## tetragonal Cu1 In2 Na1 Te4 (I-42m)
r2SCAN results
volume per atom: 33.9 Å³/atom

## tetragonal YNbO4 (I41/a), +1% biaxial strain in the (001) plane
PET-MAD-S 1.6 (machine-learned potential) results
volume per atom: 12.6 Å³/atom
observed: unstrained YNbO4 (C2/c): volume 12.36 Å³/atom (diffraction)

## trigonal ordered Sn0.75Si0.75Ge0.5C (P3m1), at 4 GPa
rVV10 results
volume per atom: 16.8 Å³/atom

## YScO4 (Cm)
PBEsol results
volume per atom: 11.6 Å³/atom